When AgAlTe2 (I-42d) is measured, the band gap is 2.27 eV (chalcopyrite, 300 K) and the band gap is 2.3 eV. Within HSE, AgAlTe2 [I-42d] is found to have a calculated minimum direct band gap of 2.07 eV and a calculated electronic band gap Eg with SOC included of 1.87 eV.
Within r²SCAN, Li₂RuSi [R3̄m, no. 166] is found to have an atomic volume of 13.0 A^3/atom.